HSE06 run on geikielite (MgTiO3) (R-3, No. 148) finished: enthalpy of formation = -3.1 eV per atom; vs observed: formation enthalpy -1571.8 kJ/mol (298 K)
PET-OMAD-S (machine-learned potential) run on KAuF4 (I4/mcm) finished: atomic volume = 17 Å³/atom; vs observed: volume 17.01 Å³/atom (diffraction)
PBE run on Li3Si (Pm-3m) finished: N(E) within ~0.2 eV of E_F = 0.528 states/eV per atom, average Fermi velocity = 6.493 10⁵ m/s
PET-OMat run on Rb2NaGdCl6 (P21/c, No. 14) finished: MLIP-predicted thermal pressure coefficient αK_T at 300 K = 2.03 MPa/K
PBEsol+D3(BJ) run on BaCa2Sb2 (P-3m1) finished: enthalpy of formation = -1.1 eV per atom
r2SCAN run on HfNbCN (P3m1, No. 156) finished: frequency of the lowest Γ-point optical mode (negative values denote imaginary frequencies) = 161.7 cm^-1
revPBE run on BeCdSSe (P3m1), -2.25% biaxial strain in the (0001) plane, other dimensions held finished: CBM effective mass = 0.17 m_e
r2SCAN run on monoclinic NiP2 (C2/c) finished: theoretical smallest direct band-gap energy E_g,dir = 0.54 eV; vs observed: optical gap 0.73 eV (300 K, direct)
r2SCAN run on Y5I (P-3m1, No. 164) finished: enthalpy of formation = -0.3 eV per atom
HSE06 run on Mg2ZnAs2 (I-42d, No. 122) finished: theoretical smallest direct band-gap energy E_g,dir = 1.68 eV
PBEsol+DMFT at 600 K with a fixed double counting run on Co4Pt3Sn (P-4m2, No. 115), double counting: fixed, kelvin: 600 finished: magnetic-ion contribution to the states at the poorer edge of the DMFT gap (0 if there is no gap or a wide band sets it) = 0.0 %, site-averaged persistent magnetic moment μ_Co in DMFT = 1.3 μ_B
r2SCAN run on Ba2BeP2 (Ibam, No. 72) finished: atomic volume = 27 Å³/atom